r²SCAN run on SrZnInGa2 [Imm2] finished: B0 = 55 GPa
r²SCAN+rVV10 run on ordered BiOBr0.5Cl0.5 [P4mm, tetragonal] finished: average volume per atom = 19.7 Å³ per atom
r²SCAN run on CaPt4Ag [F-43m] finished: B0 = 165 GPa
HSE run on ordered Mg0.5Cd0.25Zn0.25S [P3m1, trigonal], P3m1 configuration, 10% heteroatomic pairs finished: total energy minus that of the P3m1 configuration in which 20% of pairs are unlike = 0.031 meV per atom
HSE run on Zr3SnSTe7 [P3m1, trigonal], under biaxial strain of -3.6% in the (0001) plane finished: calculated energy band gap = 0.00 eV
r²SCAN+rVV10 run on non-crystalline 64.2SnO2·23.5In2O3·12.3SiO2 (remark: a learned potential made the glass) finished: density ρ = 6.30 g/cc
r²SCAN run on InGaZnO4 [P2/m], F on O's site next to W on In's site, an ordered alloy finished: E_bind for F_O^{+} + W_In^{2+} ⇌ (F_O–W_In)^{3+} (energy released on pairing) = -0.57 eV, E_bind for F_O^{+} + W_In^{+} ⇌ (F_O–W_In)^{2+} (energy released on pairing) = -0.34 eV
r²SCAN run on ordered Zr1.5Ti0.5Rh [P4mm, tetragonal] finished: average Zr Bader charge = 0.87 e, average Ti Bader charge = 0.92 e, average Rh Bader charge = -1.65 e
LAK run on KBa2BiO5 [Immm], -1% biaxial strain in the (010) plane finished: effective mass of electrons = 0.74 mₑ
r²SCAN+rVV10 run on mercury tin selenide (HgSnSe) [Cmme, orthorhombic], (0 2 1)-oriented surface finished: WF = 4.14 eV
r²SCAN+rVV10 run on NaCa2PbCl8 [P2/m] finished: DOS effective mass md* of the conduction band = 7.2 mₑ, Nc at 300 K = 4.8e+20 per cm³, ΔE to next CB (same spin) = 4.54 eV, mh* = 5.9 mₑ, density-of-states mass md* for holes = 6.7 mₑ, effective valence band density of states (300 K) = 4.3e+20 per cm³
optB88-vdW run on vacancy-ordered double perovskite cesium hexaiodoplatinate(IV), under biaxial strain of -0.75% in the (111) plane finished: average volume per atom = 39.0 Å³ per atom; vs experiment: unstrained Cs2PtI6 (Fm-3m): volume = 38.59 Å³/atom (diffraction)